[GGA-PBEsol] HfCuSi2 in No. 129: lowest optical phonon at the zone centre (negative if imaginary) = 108.2 cm⁻¹
[MACE-MPA-0+D3(BJ) (machine-learned potential)] Ca2CdI6 in No. 162: lowest optical phonon at the zone centre (negative if imaginary) = 34.24 cm⁻¹
[HSE] MnGeN2 in No. 194, lattice parameters set to CoGeN2 values (remark: doubtful): lowest optical phonon at the zone centre (negative if imaginary) = 34.32 cm⁻¹
[HISS] KYIn2I5Cl in No. 1: lowest optical phonon at the zone centre (negative if imaginary) = 27.26 cm⁻¹
[vdW-DF3-opt2] K2LaYO4 in P2/m: lowest optical phonon at the zone centre (negative if imaginary) = 88.27 cm⁻¹
[r²SCAN] BaSrSc4In2Ga2 in No. 38: lowest optical phonon at the zone centre (negative if imaginary) = 61.20 cm⁻¹
[GAM] Sc2O2Se in No. 164: lowest optical phonon at the zone centre (negative if imaginary) = 117.8 cm⁻¹
[r²SCAN] BeAg2TiSe4 in No. 82, at p = 3 GPa: lowest optical phonon at the zone centre (negative if imaginary) = 21.65 cm⁻¹, mean electronic relative permittivity = 8.848, long-wavelength refractive index (mean over directions) = 2.974
[DFT-LDA] Sn3Ge2Si in No. 156: lowest optical phonon at the zone centre (negative if imaginary) = 44.42 cm⁻¹
[HSE] V2CrFe in Fm-3m: lowest optical phonon at the zone centre (negative if imaginary) = 274.2 cm⁻¹
[r²SCAN] CdP2 in No. 33, -1.5% [010] uniaxial strain, lateral dimensions fixed: lowest optical phonon at the zone centre (negative if imaginary) = 57.38 cm⁻¹, mean electronic relative permittivity = 8.770, long-wavelength refractive index (mean over directions) = 2.961; vs experiment: unstrained CdP2 (P43212): refractive index = 3.281 (single crystal, at 632.8 nm, along c, 293 K); unstrained CdP2 (tetragonal): electronic permittivity = 8.1 (single crystal, in the basal plane, 300 K, infrared reflectivity oscillator fit)
[rigid-ion Morse (force field)] ZnSi2O5 in No. 63 (remark: doubtful: it relaxed to a cell whose proportions differ from the given one's by over 8%): lowest optical phonon at the zone centre (negative if imaginary) = -65.38 cm⁻¹
[HSE] Al2AsSb in No. 115: lowest optical phonon at the zone centre (negative if imaginary) = 85.90 cm⁻¹
[r²SCAN] AlTaO4 in No. 65: lowest optical phonon at the zone centre (negative if imaginary) = 102.4 cm⁻¹
[HSE] ZnY2GeN4 in No. 121: lowest optical phonon at the zone centre (negative if imaginary) = 142.3 cm⁻¹
[GGA-PBEsol] InGaAlP3 in No. 156, (0001) biaxial strain, ε = +1%: lowest optical phonon at the zone centre (negative if imaginary) = 57.65 cm⁻¹, mean lattice thermal conductivity at 300 K = 30.74 W/(m K), lattice thermal conductivity across the c axis at 300 K = 34.97 W/(m K), lattice thermal conductivity along the c axis at 300 K = 22.29 W/(m K), mean lattice thermal conductivity at 300 K with a single isotope of each element = 31.22 W/(m K)
[rVV10] Sn2Se3 in No. 166: lowest optical phonon at the zone centre (negative if imaginary) = 44.23 cm⁻¹
[r²SCAN] GaAl3As2Sb2 in No. 156 (remark: doubtful: differences from other cells or methods may come from unequal k-meshes, smearings or other settings): lowest optical phonon at the zone centre (negative if imaginary) = 44.93 cm⁻¹
[optB88-vdW] YPt2NiB in P4/mmm: lowest optical phonon at the zone centre (negative if imaginary) = -91.84 cm⁻¹
[GGA-PBEsol] Y3ScO6 in No. 148, -2% uniaxial deformation along [11-20]: lowest optical phonon at the zone centre (negative if imaginary) = 104.7 cm⁻¹, mean electronic relative permittivity = 4.197, long-wavelength refractive index (mean over directions) = 2.049
[r²SCAN] CaCo2O6 in P-31m, on the lattice of CaIr2O6: lowest optical phonon at the zone centre (negative if imaginary) = -436.6 cm⁻¹
[PET-OMat-S (machine-learned potential)] CaAu3SnGe in No. 187: lowest optical phonon at the zone centre (negative if imaginary) = -40.65 cm⁻¹
[rVV10] C6H15N3O7 in P21, at 3 GPa: lowest optical phonon at the zone centre (negative if imaginary) = 41.85 cm⁻¹
[GGA-PBEsol] Ti2Se in No. 194, lattice parameters set to Zr2Se values: lowest optical phonon at the zone centre (negative if imaginary) = 74.52 cm⁻¹